compound	symmetry	measured	theory	remark	incompressibility [GPa]
AgBa2CCu	P4/mmm	-	MACE-MPA-0 (machine-learned potential)	-	34
GaLuSe5Sr2	Cmc2_1	-	r²SCAN	-	43
CsInSb	C2/m	-	r²SCAN+rVV10	-	23
NiRhZr2	P2_1/m	-	r²SCAN	-	156
Ca2RhZn3	R-3m	-	r²SCAN	-	74
Cu3Ir	R-3m	-	GGA-PBEsol	-	215
Ir2Y3Zn9	Immm	-	r²SCAN	-	102
HfIr2Sc	P4_2/mmc	-	MACE-MPA-0 (machine-learned potential)	doubtful: the cell is unstable against strain in DFT	166
AlMg3O6Sc	R3m	-	rigid-ion Morse (force field)	-	159
AgCu2Y2	Cmmm	-	r²SCAN	-	76
CoPt9Zr2	P4/mmm	-	r²SCAN	-	239
La3RuSi	Pm-3m	-	GGA-PBEsol	-	61
AuSi3C4As	P3m1	-	r²SCAN	-	191
CoAs	Pnma	bulk modulus 123 GPa (MnP-type orthorhombic, high-pressure diffraction)	r²SCAN	-	162
LiH2AsO4	C2/c	-	r²SCAN+D4	-	70
Cr5KS8	C2/m	-	r²SCAN	-	61